Simulation summary

monoclinic Na₃SnSi₃O₉F (No. 12) was studied in DFT (r2SCAN), where its 5s orbital population per Sn atom (occupied states) equals 0.6, its barycentre of the filled part of the Sn 5s band referenced to the valence band edge Ev equals -6.76 eV, its 5p orbital population per Sn atom (occupied states) equals 0.9, its barycentre of the filled part of the Sn 5p band referenced to the valence band edge Ev equals -4.17 eV, its 3p orbital population per Si atom (occupied states) equals 0.9 and its barycentre of the filled part of the Si 3p band referenced to the valence band edge Ev equals -4.14 eV.
La2YSbO7 (Imma) (at 300 K) was studied in DFT (r2SCAN), where its lattice thermal conductivity along the a axis equals 2.4 W/m·K, its lattice thermal conductivity κl in the b direction equals 2.9 W/m·K and its κ_lat (c axis) equals 2.5 W/m·K.
tetragonal AgIn₂AsTe₂ (No. 119) was studied in HSE06+SOC, where its S_undoped(300 K) equals -436 μV/K, its S_undoped(600 K) equals -238 μV/K and its S_undoped(900 K) equals -162 μV/K.
Within DFT (r2SCAN), trigonal CmCuZnP₂ (No. 156) is found to have a formation energy with SOC of -0.840 eV per atom and a density of states at the Fermi level with spin-orbit coupling of 0.04 per eV per atom.
Within PET-MAD-S 1.6 (machine-learned potential), trigonal ordered In₀.₂₅Ga₀.₇₅P₀.₇₅Sb₀.₂₅ (No. 156) is found to have a Voigt–Reuss–Hill shear modulus of 36.99 GPa, an aggregate Young's modulus Y (VRH) of 93.48 GPa, an elastic constant C11 of 115.5 GPa, an elastic constant C12 of 45.15 GPa, an elastic constant C13 of 30.83 GPa and an elastic constant C33 of 149.2 GPa.
orthorhombic lithium neodymium germanide Li₄Nd₃Ge₄ (No. 71) was studied in DFT (r2SCAN), where its mean atomic volume equals 20.3 A^3/atom. In the lab, it shows a volume of 19.98 Å³/atom (200 K, diffraction).
TlCuPuBr5 (C2/c) was studied in r2SCAN+U, where its E_hull equals 52 meV/atom and its mass density equals 5.48 g/cm3.
Within r2SCAN+U+rVV10, tetragonal manganese tetrafluoride (No. 136) is found to have a VB1–VB2 splitting in the spin channel of the VBM of 0.00 eV.
triclinic lithium silver iridium chloride Li₂AgIrCl₈ (No. 2) was studied in hybrid DFT (HSE06), where its maximum absolute site-projected moment within Ir spheres equals 0.48 μB, its maximum absolute site-projected moment within Ag spheres equals 0.35 μB and its maximum absolute site-projected moment within Cl spheres equals 0.11 μB.
A sulfur interstitial in monoclinic GeSeS (No. 14) was studied in r2SCAN+rVV10 with HSE06 band edges, where its E(+/0) - E_VBM equals 0.37 eV and its E_CBM - E(+/0) equals 2.24 eV.
Within r2SCAN+rVV10, orthorhombic rubidium cobalt chromium selenide Rb₂CoCrSe₄ (No. 70) is found to have a hole effective mass along a of 1.1 mₑ and a hole eff. mass (b direction) of 20 mₑ.
Within r2SCAN+U, rhombohedral InMo(BO₃)₂ (No. 148) is found to have a bulk modulus K of 183 GPa.
Mo₂Co₃Si Laves phase was studied in r2SCAN+rVV10, where its mean atomic volume equals 11.7 A^3/atom.
rhombohedral intermetallic Ti₄Pt (No. 166) (lattice fixed to that of V₄Pt) was studied in r2SCAN+SOC, where its mean density of states in a window of roughly ±0.2 eV centred on EF equals 1.109 states/eV per atom.
Within r2SCAN+SOC, indium incorporated on the aluminum sublattice (next to 7 Al and 5 W) in monoclinic intermetallic W₂MoAl₈ (No. 12) (sublattice concentration 1/24) (remark: doubtful: the average over energy may be far from the value at the Fermi level itself, and can even change the other way) is found to have a mean density of states in a window of roughly ±0.4 eV centred on EF of 0.189 states/eV per atom.
tetragonal barium gold oxide BaAu₂O₄ (No. 88) was studied in GW (G₀W₀@r2SCAN), where its calculated band gap equals 3.16 eV.